Simulation summary

r²SCAN+rVV10 gives rhombohedral ordered Ba₀.₈Ca₀.₂Se (space group R3̄m, #166) (at 300 K) a frequency below which phonons contribute 50% of κ_L of 54 1/cm and a frequency below which phonons contribute 90% of κ_L of 98 1/cm.
DFT-HSE06 predicts that cubic Sr₆GeO₈ (space group Fm3̄m, #225) has a theoretical E_g^dir of 3.35 eV.
DFT-r2SCAN predicts that cubic Co₃MnSe₄ (space group P4̄3m, #215) (at 300 K) has a median phonon MFP for thermal transport of 80 nm, a κ-weighted median phonon speed of 1.9 km s⁻¹ and a median phonon scattering time for heat-carrying modes of 32 ps.
DFT-r2SCAN predicts that tetragonal ZrCd₈Zn₇Si₁₆P₃₂ (space group I4̄, #82) has a maximum local magnetic moment of 0.66 μB and a magnetization of 0.02 T.
DFT-r2SCAN gives monoclinic Pr₂Mo₂C₃ (space group P2₁/c, #14) a free-carrier plasma energy without interband screening of 1.96 eV, a minimum Drude plasma frequency over polarization directions of 1.73 eV, an energy of the lowest-lying plasmon of 12.77 eV, a solar-weighted absorptance of an optically thick sample of 50 %, a luminous transmittance of a 10 nm thick film of 29 % and an energy width ΔE of the hyperbolic window of 0.00 eV.
r²SCAN+U+rVV10 predicts that triclinic MnC₆O₆N₂H₆S₂F₆ (space group P1̄, #2) (remark: without LO-TO splitting) has a highest Γ-point phonon frequency of 3147 1/cm.
DFT-r2SCAN predicts that orthorhombic MnFe₂ (space group Cmcm, #63) has an EFG V_zz (Mn) of -0.59 ×10²¹ V/m², a (V_xx − V_yy)/V_zz at the Mn site of 0.57, an abs(C_Q) for Mn of 4.69 MHz and a max. NQR freq. (Mn) of 1.33 MHz.
DFT-HSE06 gives trigonal LaGa₂Si₂ (space group P3̄m1, #164) (remark: doubtful: it includes the strain energy of another functional's geometry) a formation energy of -0.40 eV per atom.
PBEsol+DMFT predicts that tetragonal MnZnSn (space group P4/nmm, #129) (remark: not the ground state) has a largest screened d-shell local moment in the paramagnetic phase of 3.123 μB and a max. d-shell μ_inst of 3.354 μB.
DFT-r2SCAN predicts that Pd9BiSb2 (space group P4/mmm) has a volume-normalised absorption cross-section of a small spherical particle in water over 400–700 nm of 14 μm²/μm³ and a volume-normalised absorption cross-section of a small spherical particle in water over 700–1350 nm of 4.4 μm²/μm³.
DFT-r2SCAN predicts that Sr4MgZn3 (space group Pmm2) has an energy above the convex hull of 37 meV per atom, an atomization energy per atom of 1.80 eV per atom and a ρ_calc of 3.55 g/cm³.
DFT-HSE06 predicts that orthorhombic Tl₂In₂TeSe₃ (space group Fmm2, #42) has a theoretical E_g^dir of 1.01 eV, a theoretical SOC-corrected band gap of 0.80 eV and a theoretical minimum direct band gap with spin-orbit coupling of 0.80 eV.
WC gives GaAs (gallium(III) arsenide) (+3% uniaxial strain along [001]) a theoretical lowest direct band-gap energy E_dir of 0.155 eV. In experiments on unstrained GaAs (zincblende, F-43m), the band gap is 1.42 eV (300 K, spectroscopic ellipsometry).
LAK gives tetragonal LaScSi (space group P4/nmm, #129) an atomic volume of 26.3 Å³/atom.
DFT-r2SCAN gives tetragonal perovskite SRO (space group I4/mcm, #140) (at 3 GPa) a lattice parameter a of 5.492 Å, a c lattice constant of 7.958 Å, a ρ_calc of 6.550 g/cm³, an average nearest-neighbour interatomic distance of 2.091 Å, a d_min(Sr–first shell) of 2.547 Å and a longest Sr–X distance (X = first-shell neighbor) of 3.036 Å. When SrRuO3 (orthorhombic, Pnma) at ambient pressure is measured, the density is 6.484 g/cm³.
DFT-r2SCAN predicts that rhombohedral Pb₄GdSb₃O₁₃ (space group R3m, #160) has an average partial charge on lead by Bader partitioning of 1.39 e, an average partial charge on gadolinium by Bader partitioning of 2.20 e, an average partial charge on antimony by Bader partitioning of 3.09 e and an average partial charge on oxygen by Bader partitioning of -1.31 e.